According to r²SCAN, of the electrons alone, at long wavelengths, NaAlS2 (space group Pna21) has a birefringence Δn of 0.008 and a refr. index of 1.945.
At the r²SCAN level, Rb₇CaLu₆F₂₇ (space group Imm2) shows a theoretical density of 4.47 g/cm3, a formation energy ΔEcp relative to the most competing phases of 70 meV/atom and an atomization energy per atom of 5.25 eV/atom.
According to rev-vdW-DF2, CsTaCl₆ (space group R-3) has a cell volume per atom of 29 Å³ per atom.
According to GGA-PBEsol, B11 ZrAg has a B0 of 121 GPa.
According to r²SCAN+rVV10, Ca₂MgP₂ (space group Cmc2₁) has a theoretical density of 2.37 g/cm3 and an atomization energy per atom of 3.92 eV/atom.
According to r²SCAN+U, Gd2YAl3WO12 (space group P1) has a theoretical density of 6.84 g/cm3.
Measurements on AlAs (F-43m) find a shear modulus of 42.4 GPa and a Young's modulus of 116 GPa. At the r²SCAN level, AlAs shows a shear elastic modulus of 45 GPa and a modulus of elasticity of 113 GPa.
At the GGA-PBE level, CsBC₂O₆ (space group Cc) shows a theoretical density of 3.05 g/cm3, a formation energy ΔEcp relative to the most competing phases of 5 meV/atom and an atomization energy per atom of 5.89 eV/atom.
At the r²SCAN level, Y₂Th₅O₁₃ (space group P1) shows a theoretical density of 8.57 g/cm3, a formation energy ΔEcp relative to the most competing phases of 57 meV/atom and an atomization energy per atom of 7.80 eV/atom.
At the MS2 level, MgZnSSe (space group P3m1) shows a harmonic average of the effective mass of holes over crystal directions of 0.575 m₀.
According to r²SCAN, Mn₆CoB₆ (space group Cmmm) has a theoretical density of 6.68 g/cm3, a formation energy ΔEcp relative to the most competing phases of 23 meV/atom, an atomization energy per atom of 5.14 eV/atom and a N(EF) of 0.34 per eV per atom.
In the lab, FeO (Fm-3m) shows an ordered moment of 4.03 μB (for Fe, for the composition Fe₀.₉₉O, at 8 K, by neutron diffraction, on a powder). At the r²SCAN+U level, FeO (space group Immm) (remark: the magnetic order is undecided) shows a maximum local magnetic moment of 3.45 Bohr magnetons and a magnetization of 0.00 T.
According to HSE, a neutral Cd vacancy (site 3 of 3) in Cd3Hg2S5 (space group R3m) (30-atom cell) (remark: doubtful) has a calculated maximum bandgap in the neighbourhood of the Fermi energy of 1.119 eV, a total spin magnetic moment of the cell of 0.500 Bohr magnetons and a largest local magnetic moment (spin contribution) of 0.110 Bohr magnetons.
According to rev-vdW-DF2, HfZr₂S₆ (space group P-3m1) (-1.5% biaxial strain in the (0001) plane) has an E_strain of 5.706 meV/atom and a mean biaxial stress (tension positive) of -3.027 GPa.
At the r²SCAN level, CsVWO₆ (space group C2) shows a theoretical density of 5.84 g/cm3, a formation energy ΔEcp relative to the most competing phases of 3 meV/atom and an atomization energy per atom of 5.84 eV/atom.
According to r²SCAN, TlAlTiO₄ (space group Imm2) has a cell volume per atom of 17 Å³ per atom.
According to PET-OMat-S (machine-learned potential), zinc-blende SiGe (space group F-43m) (at 2 GPa) has a cell volume per atom of 21 Å³ per atom.
At the r²SCAN+rVV10 level, PN2H (space group P212121) shows a theoretical density of 2.63 g/cm3 and an atomization energy per atom of 4.39 eV/atom.
Experiment gives unstrained MgS (Fm-3m) a volume of 17.61 Å³/atom (diffraction). At the PBE+D3(BJ) level, rocksalt MgS (+1% biaxial strain in the (001) plane) shows a cell volume per atom of 18 Å³ per atom.
At the HSE level, K2SiO3 (space group Cmcm) shows a calculated bandgap energy of 5.6 eV.
According to r²SCAN, MnNb4N5 (space group Cmcm) has a theoretical density of 7.80 g/cm3, a formation energy ΔEcp relative to the most competing phases of 17 meV/atom, an atomization energy per atom of 6.47 eV/atom and a N(EF) of 0.13 per eV per atom.
In experiments on unstrained NbC (Fm-3m), the zone-centre TO phonon is 17 THz (zone-centre optical mode, TO and LO not distinguished). At the MEAM (force field) level, B1 NbC (+0.8% biaxial strain in the (111) plane) (remark: without LO-TO splitting) shows a highest optical phonon frequency at Γ of 536 1/cm.
At the r²SCAN level, TiZrCN (space group R3m) shows an average DOS within approximately ±0.2 eV of the Fermi level of 0.295 states/eV per atom and a ⟨vF⟩ of 6.825 10⁵ m/s.
At the r²SCANh level, CsSnVSe4 (space group P21) shows a r²SCANh bandgap Eg of 1.81 eV.
At the rev-vdW-DF2 level, Y₃PbC (space group Pm-3m) shows a cell volume per atom of 24 Å³ per atom.
According to HSEsol, ordered Ba₀.₅Sr₀.₅O (space group P-6m2) has a calculated Eg^dir of 4.22 eV, a theoretical density of 5.93 g/cm3 and a formation energy ΔEcp relative to the most competing phases of 68 meV/atom.
According to MACE-MPA-0+D3(BJ) (machine-learned potential), a sheet of BiSb3Se2Te4 (space group Pm) (1 layer) has an energy of cleavage of 0.4 J/m².
At the r²SCAN+rVV10 level, Tl₂PbF₄ (space group P4/nmm) shows a theoretical density of 8.94 g/cm3 and an atomization energy per atom of 3.80 eV/atom.
Experiment gives MnFe2O4 (spinel, Fd-3m) a formation enthalpy of -292.8 kcal/mol (298 K, galvanic cell EMF). According to r²SCAN+U, MnFe2O4 (space group Imma) has an E_form of -1.8 eV/atom.
At the PBEsol with the coupling to phonons level, A15 Nb₃Bi shows an electronic heat capacity coefficient γel of 4.52 mJ/(mol K²).
At the r²SCAN+rVV10 level, CsSrPd3Sb3 (space group C2/m) shows a theoretical density of 7.14 g/cm3, an atomization energy per atom of 3.76 eV/atom and a N(EF) of 0.517 per eV per atom.
According to GGA-PBEsol, a neutral Mg-on-Au antisite defect in Mg₆AuAg (space group P4/mmm) (32-atom cell) has an average DOS within approximately ±0.4 eV of the Fermi level of 0.359 states/eV per atom.